DFT results

Measurements on NiSi (Pnma) find a Sommerfeld coefficient of 1.73 mJ/(mol K²). Within PBEsol+DMFT, the nickel silicide NiSi (Immm) is found to have an electronic heat capacity coefficient γ of 3.200 mJ/(mol K²). VTaP2 (P-3m1) was studied in PBEsol+DMFT, where its electronic heat capacity coefficient γ equals 7.060 mJ/(mol K²). Within r2SCAN meta-GGA, Ba3Cu17AgP6 (C2/m) is found to have an energy above hull of 2 meV/atom, a cohesive energy of 3.92 eV/atom, a states at Fermi level of 0.24 per eV per atom, an unenhanced Sommerfeld coefficient of 15.1 mJ/(mol K²) and a density of 6.74 g/cm³. Within PBEsol+DMFT, the nickel silver copper oxide NiAg2CuO4 (P2/m) ((001) in-plane biaxial strain of -0.5%) is found to have an electronic heat capacity coefficient γ of 15.704 mJ/(mol K²). Within r2SCAN meta-GGA, the aluminum tin sulfide Al4SnS7 (Pmn2_1) is found to have an isochoric heat capacity (50 K) of 62 J/(mol K), an isochoric heat capacity (100 K) of 132 J/(mol K), an isochoric heat capacity (200 K) of 217 J/(mol K), an isochoric heat capacity (298 K) of 254 J/(mol K), an isochoric heat capacity (600 K) of 287 J/(mol K) and an isochoric heat capacity (1000 K) of 295 J/(mol K). Within r2SCAN meta-GGA, the lanthanum iron nitride La3Fe2N6 (I4/mmm) is found to have an energy above hull of 109 meV/atom, a cohesive energy of 5.45 eV/atom, a states at Fermi level of 0.25 per eV per atom, an unenhanced Sommerfeld coefficient of 6.5 mJ/(mol K²) and a density of 6.87 g/cm³. Within r2SCAN meta-GGA, Ba2(BO3)Br (P-3m1) is found to have a vibrational entropy (50 K) of 26.6 J/(mol K), a vibrational entropy (100 K) of 74.9 J/(mol K), a vibrational entropy (200 K) of 147.0 J/(mol K), a vibrational entropy (298 K) of 198.1 J/(mol K), a vibrational entropy (600 K) of 301.0 J/(mol K) and a vibrational entropy (1000 K) of 384.3 J/(mol K). Within DFT (PBEsol), W2IrRu intermetallic (P4/mmm) is found to have a lowest optical phonon at the zone centre (negative if imaginary) of 109.3 cm⁻¹, a mean linear thermal expansion coefficient at 300 K of 6.291 10⁻⁶/K, a mean Grüneisen parameter at 300 K of 2.385, a heat capacity at constant pressure at 300 K of 98.80 J/(mol K) and an entropy at 298.15 K of 142.12 J/(mol K). Within r2SCAN meta-GGA, Hf2Ni2Cu3 (C2/m) is found to have an energy above hull of 46 meV/atom, a cohesive energy of 5.10 eV/atom, a states at Fermi level of 0.60 per eV per atom, an unenhanced Sommerfeld coefficient of 9.87 mJ/(mol K²), a density of 11.27 g/cm³ and a formation energy with spin-orbit coupling of -0.283 eV/atom. Within r2SCAN meta-GGA, CaGa5 (I4/mmm) is found to have an energy above hull of 9 meV/atom, a cohesive energy of 3.06 eV/atom, a states at Fermi level of 0.25 per eV per atom, an unenhanced Sommerfeld coefficient of 3.54 mJ/(mol K²) and a density of 5.40 g/cm³. CuHg2AlS4 (I-4) was studied in first-order quasi-harmonic phonons in HSE06 (with r2SCAN's k-mesh correction), where its mean linear thermal expansion at 300 K by HSE06 equals 8.5 10⁻⁶/K, its mean linear thermal expansion from 300 to 1000 K by HSE06 equals 9.3 10⁻⁶/K, its mean Grüneisen parameter at 300 K by HSE06 equals 1.007, its thermal pressure coefficient at 300 K by HSE06 equals 1.71 MPa/K, its Reuss bulk modulus at 300 K by HSE06 equals 65.8 GPa and its heat capacity at constant pressure at 300 K by HSE06 equals 182.4 J/(mol K). Within r2SCAN meta-GGA, MnCo6Al5 (Cmmm) is found to have an energy above hull of 14 meV/atom, a cohesive energy of 4.59 eV/atom, a states at Fermi level of 0.37 per eV per atom, an unenhanced Sommerfeld coefficient of 10.4 mJ/(mol K²) and a density of 6.58 g/cm³. Ba2InAl4Ge3 (P-4m2) was studied in r2SCAN meta-GGA, where its energy above hull equals 130 meV/atom, its cohesive energy equals 3.59 eV/atom, its states at Fermi level equals 0.34 per eV per atom, its unenhanced Sommerfeld coefficient equals 8.1 mJ/(mol K²) and its density equals 4.95 g/cm³. When BaSiO3 (P212121) is measured, the density is 4.4 g/cm³ (given as specific gravity) and the heat capacity is 90 J/(mol K) (298 K, National Bureau of Standards tables value). BaSiO3 (P212121) was studied in r2SCAN meta-GGA, where its density at 300 K equals 4.35 g/cm³, its static bulk modulus equals 60 GPa, its bulk modulus at 0 K equals 58 GPa, its bulk modulus at 300 K equals 56 GPa, its heat capacity at constant pressure at 300 K equals 89.5 J/(mol K) and its specific heat at 300 K equals 0.421 J/(g K). Within r2SCAN meta-GGA, BaCoIn4 (Pmma) is found to have an energy above hull of 163 meV/atom, a cohesive energy of 2.99 eV/atom, a states at Fermi level of 0.39 per eV per atom, an unenhanced Sommerfeld coefficient of 5.58 mJ/(mol K²) and a density of 7.18 g/cm³. the strontium palladium copper germanide SrPdCuGe2 (I-4m2) was studied in PBEsol+DMFT, where its electronic heat capacity coefficient γ equals 5.880 mJ/(mol K²).